DFT results

| Crystal | Symmetry | System | experimental value | Theory | Remark | Result |
|---|---|---|---|---|---|---|
| amorphous GeSeS (atomic ratio Ge:Se:S = 33:20:47) | - | - | - | r²SCAN | a learned potential made the glass | static dielectric constant 6.338 |
| Sr14Ge11N6 | Pmmn, No. 59 | - | - | r2SCAN+rVV10 | - | volume 24 Å³ per atom |
| ordered W0.5Mo0.5F3 | R-3, No. 148 | calculated at 300 K | - | r2SCAN+U | - | frequency below which heat is carried (50%) 51 cm-1; frequency below which heat is carried (90%) 132 cm-1 |
| SrZnO2 | Pnma | - | SrZnO2 (Pnma): band gap 3.95 eV (nanostructure, optical absorption edge) | DD-r2SCANH with spin-orbit coupling | - | calculated band gap 5.0 eV |
| Mn2FeAl | P4mm | - | - | r²SCAN | - | unscreened plasma energy of free electrons 3.55 eV; least unscreened plasma energy over polarisations 3.13 eV; lowest plasmon 16.85 eV; plasmonic quality −ε1/ε2 at 633 nm 0.06; sunlight absorbed by an opaque piece 43 %; daylight through a 10 nm film 24 % |
| indium vanadate-III | - | - | bulk modulus 69 GPa (powder, synchrotron X-ray diffraction in a diamond-anvil cell) | r2SCAN+D4 | - | bulk modulus 88 GPa |
| U4C2N | R-3m, No. 166 | - | - | r²SCAN | - | reflectance (450 nm) 47 %; reflectance (550 nm) 47 %; reflectance (633 nm) 46 %; reflectance (650 nm) 45 % |
| Y4CPSe2 | P2/m, No. 10 | - | - | r²SCAN | - | shear modulus 64.7 GPa; Young's modulus 158 GPa; Poisson ratio 0.22; density 5.28 g/cm³; hydrostatic bulk modulus 92.9 GPa; universal anisotropy index 0.29 |